First-principles data

| Formula | Space group | Case | Theory | Result | experiment |
|---|---|---|---|---|---|
| AgCu3 | #47 | - | r²SCAN | lowest optical phonon at the zone centre (negative if imaginary) 100.3 cm⁻¹; mean linear thermal expansion coefficient at 300 K 16.20 10⁻⁶/K; mean Grüneisen parameter at 300 K 2.205; heat capacity at constant pressure at 300 K 99.08 J/(mol K); entropy at 298.15 K 142.80 J/(mol K) | - |
| SrSnSSe | #25 | - | GGA-PBEsol | lowest optical phonon at the zone centre (negative if imaginary) 37.06 cm⁻¹; mean linear thermal expansion coefficient at 300 K 11.70 10⁻⁶/K; mean Grüneisen parameter at 300 K 1.033; heat capacity at constant pressure at 300 K 97.52 J/(mol K); entropy at 298.15 K 164.68 J/(mol K) | - |
| Sc3Te | #63 | - | PET-OMAD-S (machine-learned potential) | lowest optical phonon at the zone centre (negative if imaginary) 79.17 cm⁻¹; mean linear thermal expansion coefficient at 300 K 13.30 10⁻⁶/K; mean Grüneisen parameter at 300 K 1.505; heat capacity at constant pressure at 300 K 96.28 J/(mol K); entropy at 298.15 K 136.08 J/(mol K) | - |
| WPt | #51 | - | PET-OMAD-S (machine-learned potential) | lowest optical phonon at the zone centre (negative if imaginary) 79.02 cm⁻¹; mean linear thermal expansion coefficient at 300 K 6.251 10⁻⁶/K; mean Grüneisen parameter at 300 K 2.170; heat capacity at constant pressure at 300 K 48.54 J/(mol K); entropy at 298.15 K 72.20 J/(mol K) | - |
| Sc2Te3 | Immm | - | PET-OMAD-S (machine-learned potential) | lowest optical phonon at the zone centre (negative if imaginary) 55.49 cm⁻¹; mean linear thermal expansion coefficient at 300 K 19.88 10⁻⁶/K; mean Grüneisen parameter at 300 K 1.383; heat capacity at constant pressure at 300 K 123.00 J/(mol K); entropy at 298.15 K 206.00 J/(mol K) | - |
| EuGe2-type CaSi2 | #164 | - | PET-OMAD-S (machine-learned potential) | lowest optical phonon at the zone centre (negative if imaginary) 186.5 cm⁻¹; mean linear thermal expansion coefficient at 300 K 13.29 10⁻⁶/K; mean Grüneisen parameter at 300 K 1.144; heat capacity at constant pressure at 300 K 67.50 J/(mol K); entropy at 298.15 K 83.82 J/(mol K) | - |
| ScIn2AlN4 | #10 | - | r²SCAN | lowest optical phonon at the zone centre (negative if imaginary) 125.4 cm⁻¹; mean linear thermal expansion coefficient at 300 K 10.36 10⁻⁶/K; mean Grüneisen parameter at 300 K 2.242; heat capacity at constant pressure at 300 K 160.96 J/(mol K); entropy at 298.15 K 153.28 J/(mol K) | - |
| RuCuAl2 | #225 | - | PET-OMAD-S (machine-learned potential) | lowest optical phonon at the zone centre (negative if imaginary) 156.2 cm⁻¹; mean linear thermal expansion coefficient at 300 K 13.15 10⁻⁶/K; mean Grüneisen parameter at 300 K 2.220; heat capacity at constant pressure at 300 K 92.72 J/(mol K); entropy at 298.15 K 113.88 J/(mol K) | - |
| Mg3BN3 | #123 | at a pressure of 5 GPa | GGA-PBEsol | lowest optical phonon at the zone centre (negative if imaginary) 143.3 cm⁻¹; mean linear thermal expansion coefficient at 300 K 9.551 10⁻⁶/K; thermal expansion coefficient across the c axis at 300 K 10.88 10⁻⁶/K; thermal expansion coefficient along the c axis at 300 K 6.885 10⁻⁶/K; mean Grüneisen parameter at 300 K 1.412; heat capacity at constant pressure at 300 K 122.99 J/(mol K) | - |
| TiTaNbAl | #216 | - | PET-OMAD-S (machine-learned potential) | lowest optical phonon at the zone centre (negative if imaginary) 147.2 cm⁻¹; mean linear thermal expansion coefficient at 300 K 8.437 10⁻⁶/K; mean Grüneisen parameter at 300 K 1.602; heat capacity at constant pressure at 300 K 93.44 J/(mol K); entropy at 298.15 K 124.56 J/(mol K) | - |
| Cu2AlBSe4 | #82 | - | r²SCAN | lowest optical phonon at the zone centre (negative if imaginary) 71.37 cm⁻¹; mean linear thermal expansion coefficient at 300 K 8.874 10⁻⁶/K; mean Grüneisen parameter at 300 K 1.167; heat capacity at constant pressure at 300 K 178.40 J/(mol K); entropy at 298.15 K 239.76 J/(mol K) | - |
| Cd2Si2P3As | #5 | - | r²SCAN | lowest optical phonon at the zone centre (negative if imaginary) 63.78 cm⁻¹; mean linear thermal expansion coefficient at 300 K 5.116 10⁻⁶/K; mean Grüneisen parameter at 300 K 0.746; heat capacity at constant pressure at 300 K 173.60 J/(mol K); entropy at 298.15 K 223.12 J/(mol K) | - |
| BAlN2 | #160 | - | PET-OMAD-S (machine-learned potential) | lowest optical phonon at the zone centre (negative if imaginary) 151.1 cm⁻¹; mean linear thermal expansion coefficient at 300 K 4.065 10⁻⁶/K; thermal expansion coefficient across the c axis at 300 K 6.123 10⁻⁶/K; thermal expansion coefficient along the c axis at 300 K -0.051 10⁻⁶/K; mean Grüneisen parameter at 300 K 1.181; heat capacity at constant pressure at 300 K 51.40 J/(mol K) | - |
| TiIn | #123 | - | r²SCAN | lowest optical phonon at the zone centre (negative if imaginary) 172.5 cm⁻¹; mean linear thermal expansion coefficient at 300 K 11.09 10⁻⁶/K; mean Grüneisen parameter at 300 K 1.686; heat capacity at constant pressure at 300 K 49.02 J/(mol K); entropy at 298.15 K 67.24 J/(mol K) | - |
| Bi2Se3 | #11 | - | PET-OMAD-S (machine-learned potential) | lowest optical phonon at the zone centre (negative if imaginary) 35.27 cm⁻¹; mean linear thermal expansion coefficient at 300 K 11.43 10⁻⁶/K; mean Grüneisen parameter at 300 K 0.654; heat capacity at constant pressure at 300 K 122.85 J/(mol K); entropy at 298.15 K 237.00 J/(mol K) | Bi2Se3 (R-3m): linear thermal expansion coefficient = 13.67 10⁻⁶/K (at 270 K, by x-ray diffraction, on a powder), Grüneisen parameter = 1.4, heat capacity = 124.3 J/(mol K) (298 K), standard entropy = 57.3 cal/(mol K) (298 K) |
| MgZrPtAg | #216 | - | GGA-PBEsol | lowest optical phonon at the zone centre (negative if imaginary) 74.38 cm⁻¹; mean linear thermal expansion coefficient at 300 K 11.43 10⁻⁶/K; mean Grüneisen parameter at 300 K 2.016; heat capacity at constant pressure at 300 K 98.84 J/(mol K); entropy at 298.15 K 159.84 J/(mol K) | - |
| Y3InO | #221 | - | r²SCAN | lowest optical phonon at the zone centre (negative if imaginary) 113.6 cm⁻¹; mean linear thermal expansion coefficient at 300 K 11.90 10⁻⁶/K; mean Grüneisen parameter at 300 K 1.720; heat capacity at constant pressure at 300 K 120.45 J/(mol K); entropy at 298.15 K 172.40 J/(mol K) | - |
| delafossite AgAlO2 | #166 | - | PET-OMAD-S (machine-learned potential) | lowest optical phonon at the zone centre (negative if imaginary) 97.25 cm⁻¹; mean linear thermal expansion coefficient at 300 K 7.589 10⁻⁶/K; thermal expansion coefficient across the c axis at 300 K 9.644 10⁻⁶/K; thermal expansion coefficient along the c axis at 300 K 3.480 10⁻⁶/K; mean Grüneisen parameter at 300 K 1.317; heat capacity at constant pressure at 300 K 74.76 J/(mol K) | - |
| Ga5P4As | #44 | - | PET-OMAD-S (machine-learned potential) | lowest optical phonon at the zone centre (negative if imaginary) 68.53 cm⁻¹; mean linear thermal expansion coefficient at 300 K 4.705 10⁻⁶/K; mean Grüneisen parameter at 300 K 0.593; heat capacity at constant pressure at 300 K 222.8 J/(mol K); entropy at 298.15 K 286.1 J/(mol K) | - |
| A15 Nb3Pt | - | - | r²SCAN | lowest optical phonon at the zone centre (negative if imaginary) 56.22 cm⁻¹; mean linear thermal expansion coefficient at 300 K 6.413 10⁻⁶/K; mean Grüneisen parameter at 300 K 1.769; heat capacity at constant pressure at 300 K 99.36 J/(mol K); entropy at 298.15 K 145.12 J/(mol K) | - |
| AuCu | #166 | - | r²SCAN | lowest optical phonon at the zone centre (negative if imaginary) 111.6 cm⁻¹; mean linear thermal expansion coefficient at 300 K 17.58 10⁻⁶/K; thermal expansion coefficient across the c axis at 300 K 21.59 10⁻⁶/K; thermal expansion coefficient along the c axis at 300 K 9.562 10⁻⁶/K; mean Grüneisen parameter at 300 K 2.936; heat capacity at constant pressure at 300 K 51.16 J/(mol K) | AuCu (phase not stated): heat capacity = 11.9 cal/(mol K) (298.15 K); AuCu (ordered, face-centred tetragonal, P4/mmm): linear thermal expansion coefficient = 13.3 10⁻⁶/K (293 K) |
| HgMgS2 | P3m1 | - | PET-OMAD-S (machine-learned potential) | lowest optical phonon at the zone centre (negative if imaginary) 41.44 cm⁻¹; mean linear thermal expansion coefficient at 300 K 3.984 10⁻⁶/K; thermal expansion coefficient across the c axis at 300 K 1.892 10⁻⁶/K; thermal expansion coefficient along the c axis at 300 K 8.170 10⁻⁶/K; mean Grüneisen parameter at 300 K 0.429; heat capacity at constant pressure at 300 K 91.36 J/(mol K) | - |
| RhAl3 | Pm-3n | - | GGA-PBEsol | lowest optical phonon at the zone centre (negative if imaginary) 124.5 cm⁻¹; mean linear thermal expansion coefficient at 300 K 13.26 10⁻⁶/K; mean Grüneisen parameter at 300 K 2.261; heat capacity at constant pressure at 300 K 91.52 J/(mol K); entropy at 298.15 K 108.72 J/(mol K) | - |
| rhombohedral BaTiO3 | #160 | at a pressure of 4 GPa | GGA-PBEsol | lowest optical phonon at the zone centre (negative if imaginary) 145.6 cm⁻¹; mean linear thermal expansion coefficient at 300 K 4.460 10⁻⁶/K; thermal expansion coefficient across the c axis at 300 K 5.854 10⁻⁶/K; thermal expansion coefficient along the c axis at 300 K 1.673 10⁻⁶/K; mean Grüneisen parameter at 300 K 0.759; heat capacity at constant pressure at 300 K 101.00 J/(mol K) | BaTiO3 (P4mm) at ambient pressure: linear thermal expansion coefficient = 6 10⁻⁶/K (273 to 323 K), linear thermal expansion coefficient = 6.2 10⁻⁶/K (single crystal, along c, 277 to 293 K), heat capacity = 97.69 J/(mol K) (298 K); BaTiO3 (tetragonal perovskite, P4mm) at ambient pressure: Grüneisen parameter = 1 (293 K); BaTiO3 (tetragonal, P4mm) at ambient pressure: linear thermal expansion coefficient = 15.7 10⁻⁶/K (single crystal, in the basal plane, 293 K) |
| LaCu2Al3 | #191 | - | GGA-PBEsol | lowest optical phonon at the zone centre (negative if imaginary) 113.4 cm⁻¹; mean linear thermal expansion coefficient at 300 K 12.39 10⁻⁶/K; mean Grüneisen parameter at 300 K 1.652; heat capacity at constant pressure at 300 K 141.78 J/(mol K); entropy at 298.15 K 185.40 J/(mol K) | - |
| MgTaRuIr | #216 | - | GGA-PBEsol | lowest optical phonon at the zone centre (negative if imaginary) 156.2 cm⁻¹; mean linear thermal expansion coefficient at 300 K 6.277 10⁻⁶/K; mean Grüneisen parameter at 300 K 1.736; heat capacity at constant pressure at 300 K 92.32 J/(mol K); entropy at 298.15 K 117.12 J/(mol K) | - |
| InAlPSb | #17 | - | PET-OMAD-S (machine-learned potential) | lowest optical phonon at the zone centre (negative if imaginary) 43.33 cm⁻¹; mean linear thermal expansion coefficient at 300 K 4.021 10⁻⁶/K; mean Grüneisen parameter at 300 K 0.492; heat capacity at constant pressure at 300 K 91.28 J/(mol K); entropy at 298.15 K 134.36 J/(mol K) | - |
| CaZrO3 | #161 | - | GGA-PBEsol | lowest optical phonon at the zone centre (negative if imaginary) 176.4 cm⁻¹; mean electronic relative permittivity 4.529; mean linear thermal expansion coefficient at 300 K 5.473 10⁻⁶/K; mean Grüneisen parameter at 300 K 0.973; heat capacity at constant pressure at 300 K 100.55 J/(mol K); entropy at 298.15 K 98.55 J/(mol K) | CaZrO3 (Pnma): standard entropy = 100.08 J/(mol K) (298 K); CaZrO3 (monoclinic): linear thermal expansion coefficient = 10.46 10⁻⁶/K (298 to 1273 K); CaZrO3 (perovskite, Pnma): heat capacity = 96.57 J/(mol K) (298.15 K) |
| marcasite FeS2 | Pnnm | at 4 GPa | r²SCAN | lowest optical phonon at the zone centre (negative if imaginary) 216.3 cm⁻¹; mean linear thermal expansion coefficient at 300 K 6.800 10⁻⁶/K; mean Grüneisen parameter at 300 K 1.418; heat capacity at constant pressure at 300 K 60.48 J/(mol K); entropy at 298.15 K 49.59 J/(mol K) | FeS2 (Pa-3) at ambient pressure: linear thermal expansion coefficient = 8.3 10⁻⁶/K (283 to 338 K, precision X-ray powder diffraction), Grüneisen parameter = 1.47 (derived from expansion, compressibility and heat capacity); FeS2 (marcasite, Pnnm) at ambient pressure: heat capacity = 62 J/(mol K), standard entropy = 53.9 J/(mol K) (298.15 K) |
| BaGaAs | P3m1 | - | r²SCAN | lowest optical phonon at the zone centre (negative if imaginary) 102.8 cm⁻¹; mean linear thermal expansion coefficient at 300 K 16.25 10⁻⁶/K; mean Grüneisen parameter at 300 K 1.444; heat capacity at constant pressure at 300 K 74.31 J/(mol K); entropy at 298.15 K 128.01 J/(mol K) | - |
| CaTa2O6 | C2/m | - | PET-OMAD-S (machine-learned potential) | lowest optical phonon at the zone centre (negative if imaginary) 112.4 cm⁻¹; mean linear thermal expansion coefficient at 300 K 7.302 10⁻⁶/K; mean Grüneisen parameter at 300 K 0.929; heat capacity at constant pressure at 300 K 172.44 J/(mol K); entropy at 298.15 K 186.66 J/(mol K) | - |
| CuSn2 | Fm-3m | - | PET-OMAD-S (machine-learned potential) | lowest optical phonon at the zone centre (negative if imaginary) 115.7 cm⁻¹; mean linear thermal expansion coefficient at 300 K 22.81 10⁻⁶/K; mean Grüneisen parameter at 300 K 2.651; heat capacity at constant pressure at 300 K 77.07 J/(mol K); entropy at 298.15 K 132.87 J/(mol K) | - |